Computed values

r2SCAN meta-GGA predicts that Sr2RhSn2 (C2/m) has an absorptive part ε_2 of the interband dielectric function averaged from 800 to 2500 nm of 23.

HSE06 with spin–orbit coupling gives electrons in alpha-Ga2O3 (R-3c) a thermopower S with 1e+18 carriers/cm³ at 600 K of -410 μV/K, a thermopower S with 1e+19 carriers/cm³ at 600 K of -219 μV/K and a thermopower S with 1e+20 carriers/cm³ at 600 K of -73 μV/K.

r2SCAN+D3(BJ) predicts that a two-dimensional (2D) nanosheet of boron monoselenide (P-3m1) (2 layers) has an effective mass of electrons of 0.35 m_e.

r2SCAN meta-GGA gives PbFCl-type calcium hydride chloride (P4/nmm) (at 300 K) a κ_L along a in a single 100 nm grain of 5.3 W/(m K), a κ_L along b in a single 100 nm grain of 5.3 W/(m K) and a lattice thermal conductivity along the c axis within a single 100 nm grain of 3.1 W/(m K).

HSE06 hybrid DFT predicts that Hf2Cu6C (Fm-3m) (remark: doubtful: it includes the strain energy of another functional's geometry) has an enthalpy of formation of 0.41 eV/atom.

r2SCAN meta-GGA gives AlB2-type MgB2 (P6/mmm) a ρ (I ∥ a) at room temperature of 6.5 micro-ohm cm and a ρ_c(300 K) of 6.3 micro-ohm cm. Experiment gives it a resistivity of 9.6 μΩ cm (polycrystal, 300 K) and a resistivity of 10 μΩ cm (AlB2 type, 300 K, clean sample).

r2SCAN meta-GGA predicts that Y3InN2 (P63/mmc) has an Im ε_inter at ħω = 0.5 eV of 17, an Im ε_inter at ħω = 0.75 eV of 9.6, an Im ε_inter at ħω = 1 eV of 11, an Im ε_inter at ħω = 1.25 eV of 16, an Im ε_inter at ħω = 1.5 eV of 15 and an Im ε_inter at ħω = 2 eV of 11.

r2SCAN meta-GGA predicts that ZnAlON (Pmc21) (at 600 K) has a frequency at which the normalised accumulated lattice thermal conductivity for 100 nm crystallites reaches 50% of 109 1/cm and a frequency at which the normalised accumulated lattice thermal conductivity for 100 nm crystallites reaches 90% of 468 1/cm.

DFT (PBEsol) predicts that CsKCa2Sb2 (P4mm) has a wavenumber of the lowest-lying optical phonon at the Brillouin zone centre (negative if imaginary) of 45.83 1/cm, an average ε_∞ of 6.365 and a long-wavelength index of refraction (isotropic average) of 2.523.

r2SCAN with HSE06 band edges predicts that Ta5Si3/Si(001), with segregated Sn (remark: this method failed its lab check) has an electron barrier height of 0.50 eV and a hole barrier height of 0.62 eV.

SevenNet-l3i5 (machine-learned potential) gives MgIn3 (Pm-3m) a c11 of 34.99 GPa, a c12 of 30.34 GPa and a c44 of -0.03 GPa.

r2SCAN+U gives Sr3MnHf2O9 (P-3m1) a pressure derivative of the band gap of 50.8 meV/GPa, a calculated change in band gap per unit volumetric strain of -9.01 eV, a calculated slope of the minimum direct gap vs. ln(V/V_0) of -9.28 eV, a normalized volume derivative of the magnetic moment, (V/M)(dM/dV) of 0.52 and a bulk modulus of 177 GPa.

r2SCAN with spin–orbit coupling predicts that barium disulfide (C2/c) has an intrinsic Seebeck coefficient along the direction of highest electrical conductivity at 900 K of -942 μV/K, an intrinsic Seebeck coefficient along the second most conductive axis at 900 K of -752 μV/K and a zero-doping Seebeck coefficient at 900 K in the third most conductive principal direction of 471 μV/K.

AM05 gives hcp holmium a lattice parameter along the a axis of 3.543 angstrom and a lattice parameter c of 5.512 angstrom. In the lab, it shows a = 3.577, c = 5.616 Å.

r2SCAN meta-GGA predicts that stannite Cu2HgSiTe4 (I-42m) (+3% biaxial strain in the (110) plane, other dimensions held) has a wavenumber of the lowest-lying optical phonon at the Brillouin zone centre (negative if imaginary) of 35.51 1/cm.

HSE06 hybrid DFT predicts that C28H28N2O8 (P-1) has a calculated smallest direct gap of 3.85 eV and a calculated band gap with SOC of 3.78 eV.